DFT results

cubic NiCuTe (space group F$\bar{4}$3m) / PBEsol+DMFT / electronic heat capacity coefficient γ 4.398 mJ/(mol K²)
orthorhombic V$_5$W$_3$ (space group Cmmm) / PBEsol+DMFT / electronic heat capacity coefficient γ 26.480 mJ/(mol K²)
tetragonal Ba$_5$Ga$_2$Ge (space group I4/mcm) / r2SCAN / energy above hull 32 meV/atom / cohesive energy 2.93 eV/atom / states at Fermi level 0.47 per eV per atom / unenhanced Sommerfeld coefficient 8.88 mJ/(mol K²) / density 4.77 g/cm³
half-Heusler ScNiBi (space group F$\bar{4}$3m) / r2SCAN / isochoric heat capacity (50 K) 21.3 J/(mol K) / isochoric heat capacity (100 K) 48.3 J/(mol K) / isochoric heat capacity (200 K) 66.3 J/(mol K) / isochoric heat capacity (298 K) 70.8 J/(mol K) / isochoric heat capacity (600 K) 73.8 J/(mol K) / isochoric heat capacity (1000 K) 74.4 J/(mol K)
tetragonal YFe$_2$Al$_2$B (space group P4/mmm) / r2SCAN / energy above hull 79 meV/atom / cohesive energy 4.82 eV/atom / states at Fermi level 0.49 per eV per atom / unenhanced Sommerfeld coefficient 6.96 mJ/(mol K²) / density 5.01 g/cm³
orthorhombic Ta$_3$B$_4$ (space group Immm) / r2SCAN / specific heat at 300 K 0.215 J/(g K) / electrons part of heat capacity 1.4 J/(mol K)
tetragonal Cs$_2$CuMnCl$_6$ (space group P4/nmm) / r2SCAN+U+rVV10 / isochoric heat capacity (50 K) 106 J/(mol K) / isochoric heat capacity (100 K) 183 J/(mol K) / isochoric heat capacity (200 K) 228 J/(mol K) / isochoric heat capacity (298 K) 239 J/(mol K) / isochoric heat capacity (600 K) 247 J/(mol K) / isochoric heat capacity (1000 K) 248 J/(mol K)
tetragonal Ir$_{10}$CoNi (space group I4/mmm) / PBEsol+DMFT / electronic heat capacity coefficient γ 50.57 mJ/(mol K²)
orthorhombic BaLu$_2$S$_4$ (space group Pnma) / r2SCAN / vibrational entropy (50 K) 27.3 J/(mol K) / vibrational entropy (100 K) 81.2 J/(mol K) / vibrational entropy (200 K) 172.2 J/(mol K) / vibrational entropy (298 K) 235.2 J/(mol K) / vibrational entropy (600 K) 352.8 J/(mol K) / vibrational entropy (1000 K) 441.0 J/(mol K)
SnPb2SiO8 (space group Cmmm) / PET-OMAD-S (machine-learned potential) / lowest optical phonon at the zone centre (negative if imaginary) 60.35 cm⁻¹ / mean linear thermal expansion coefficient at 300 K 5.257 10⁻⁶/K / mean Grüneisen parameter at 300 K 0.989 / heat capacity at constant pressure at 300 K 229.4 J/(mol K) / entropy at 298.15 K 240.0 J/(mol K)
kappa-phase Zr$_9$Mo$_4$O$_3$ / r2SCAN / isochoric heat capacity (50 K) 75 J/(mol K) / isochoric heat capacity (100 K) 211 J/(mol K) / isochoric heat capacity (200 K) 325 J/(mol K) / isochoric heat capacity (298 K) 362 J/(mol K) / isochoric heat capacity (600 K) 389 J/(mol K) / isochoric heat capacity (1000 K) 395 J/(mol K)
tetragonal CoRh$_3$Sn$_8$ (space group P422) / PBEsol+DMFT / electronic heat capacity coefficient γ 16.73 mJ/(mol K²)
C40 TiSi2 (space group P6222) / PBEsol+DMFT / electronic heat capacity coefficient γ 3.171 mJ/(mol K²); vs experiment: TiSi2 (Fddd): Sommerfeld coefficient = 3.36 mJ/(mol K²) (from 1.6 to 22 K, from the heat capacity, on a single crystal)
orthorhombic La$_6$In$_5$Al (space group Immm) / r2SCAN / energy above hull 35 meV/atom / cohesive energy 3.86 eV/atom / states at Fermi level 0.39 per eV per atom / unenhanced Sommerfeld coefficient 11.2 mJ/(mol K²) / density 6.52 g/cm³
monoclinic Na$_4$Yb$_2$GeP$_4$ (space group Cc) / r2SCAN / energy above hull 35 meV/atom / cohesive energy 3.12 eV/atom / states at Fermi level 0.40 per eV per atom / unenhanced Sommerfeld coefficient 10.3 mJ/(mol K²) / density 4.22 g/cm³ / formation energy with spin-orbit coupling -0.776 eV/atom
tetragonal CaTa$_2$Al$_4$ (space group I4/mmm) / r2SCAN / energy above hull 69 meV/atom / cohesive energy 4.90 eV/atom / states at Fermi level 0.55 per eV per atom / unenhanced Sommerfeld coefficient 9.03 mJ/(mol K²) / density 6.47 g/cm³ / formation energy with spin-orbit coupling -0.276 eV/atom